DFT results

PBEsol+DMFT run on CuFe2Hf3 (space group P4/mmm, tetragonal) finished: electronic heat capacity coefficient γ = 8.928 mJ/(mol K²)
PBEsol+DMFT run on CrCa2As3 (space group P-1, triclinic) finished: electronic heat capacity coefficient γ = 8.748 mJ/(mol K²)
PBEsol+DMFT run on ZrCoSi (space group Pnma), (010) surface, 7.6 Å film finished: electronic heat capacity coefficient γ = 7.281 mJ/(mol K²)
PBEsol+DMFT run on Rh3In (space group I4/mmm), on the lattice of Pd3In finished: electronic heat capacity coefficient γ = 12.228 mJ/(mol K²)
PBEsol+DMFT run on FeVSrP2 (space group I-4m2, tetragonal) finished: electronic heat capacity coefficient γ = 24.225 mJ/(mol K²)
PBEsol+DMFT run on NbAlHfN3 (space group P-3m1, trigonal), ordered, space group P-3m1, 0% unlike pairs finished: electronic heat capacity coefficient γ = 4.476 mJ/(mol K²)
PBEsol+DMFT run on RhIr2Co2 (space group P4/n, tetragonal), (2,2) superlattice finished: electronic heat capacity coefficient γ = 41.230 mJ/(mol K²)
PBEsol+DMFT run on Ga2NiRu3 (space group P-3m1, trigonal) finished: electronic heat capacity coefficient γ = 19.164 mJ/(mol K²)
PBEsol+DMFT run on AuPd (space group Pmmn) finished: electronic heat capacity coefficient γ = 1.576 mJ/(mol K²)
PBEsol+DMFT run on Co2TiP2 (space group I4/mmm, tetragonal) finished: electronic heat capacity coefficient γ = 19.050 mJ/(mol K²)
PBEsol+DMFT run on AlB2-type niobium diboride (NbB2), +1.2% (10-10) biaxial strain finished: electronic heat capacity coefficient γ = 2.769 mJ/(mol K²) [observed: NbB2 (P6/mmm): Sommerfeld coefficient 2.22 mJ/(mol K²) (roughly, below 10 K, by relaxation calorimetry, on a polycrystal)]
PBEsol+DMFT run on ZrNbGaC (space group P-6m2) finished: electronic heat capacity coefficient γ = 3.300 mJ/(mol K²)